Calculated properties

According to r²SCAN, Sc₂Mo (I4/mmm) has a formation energy per atom of 0.20 eV per atom.

At the r²SCAN level, Ca₂RuO₅ (C2) shows a formation energy per atom of -2.17 eV per atom.

At the WC level, CoNi (Pm3̄m) (remark: doubtful: it includes the strain energy of another functional's geometry) shows a formation energy per atom of 0.16 eV per atom.

According to r²SCAN, Mg2Pd3Zn2 (Cmmm) has a formation energy per atom of -0.54 eV per atom.

According to r²SCAN, LaAg (Pnma) has a formation energy per atom of -0.27 eV per atom.

At the OFR2 level, V₂WSi₆ (C222) (remark: doubtful: it includes the strain energy of another functional's geometry) shows a formation energy per atom of -0.39 eV per atom.

According to r²SCAN, HfTaC₂ (P4/nmm) has a formation energy per atom of -0.95 eV per atom.

At the PBEsol level, Sr₂Si₂AsP₃ (C2) shows a formation energy per atom of -0.69 eV per atom.

At the PET-OMat-S (machine-learned potential) level, Hf₃PdCoAuAl₃ (P6̄) shows a formation energy per atom of -0.62 eV per atom.

According to r²SCAN, TiPH (P6̄m2) has a formation energy per atom of -0.89 eV per atom.

According to r2SCAN+rVV10, SnGe₃Se₄ (R3m) has a formation energy per atom of -0.24 eV per atom.

According to r²SCAN, BaSrAuGe₃ (Fmmm) has a formation energy per atom of -0.72 eV per atom.

According to MACE-MPA-0+D3(BJ) (machine-learned potential), In₇GaAl₂P₈Sb₂ (Pm) has a formation energy per atom of -0.18 eV per atom.

At the GAM level, Sn₃S₂Se (C2/c) shows a formation energy per atom of -0.30 eV per atom.

Experimentally, Ni3TeO6 (R3) has a formation enthalpy of -1265 kJ/mol, or -1.311 eV/atom (powder, 298 K, transpiration vapour pressure). At the r2SCAN+U level, Ni₃TeO₆ (nickel orthotellurate) (Ia3̄) shows a formation energy per atom of -1.23 eV per atom.

According to r²SCAN, Au₅In₄Al (P1) has a formation energy per atom of -0.21 eV per atom.

According to r2SCAN+SOC, Tl₂Ga₃P₃S₃ (Pm) has a formation energy per atom of -0.38 eV per atom.

At the r²SCAN level, Bi₈Cu₇RuO₈Se₈ (P4̄m2) shows a formation energy per atom of -0.66 eV per atom.

At the r²SCAN level, Al₂AsP (P4̄m2) shows a formation energy per atom of -0.68 eV per atom.

At the r2SCAN+rVV10 level, Ba₄BiI₅ (Immm) shows a formation energy per atom of -1.85 eV per atom.

At the r²SCAN level, La₂TiP₂N₆ (R3̄m) shows a formation energy per atom of -1.35 eV per atom.

According to LDA, PdNi₄In (P6̄m2) (remark: doubtful: it includes the strain energy of another functional's geometry) has a formation energy per atom of 0.11 eV per atom.

According to HSE06, Be3HgZn2Te6 (P3m1) has a formation energy per atom of -0.43 eV per atom.

According to BEEF-vdW, Cd₂AlIn₃O₈ (R3̄m) (remark: doubtful: it includes the strain energy of another functional's geometry) has a formation energy per atom of -1.70 eV per atom.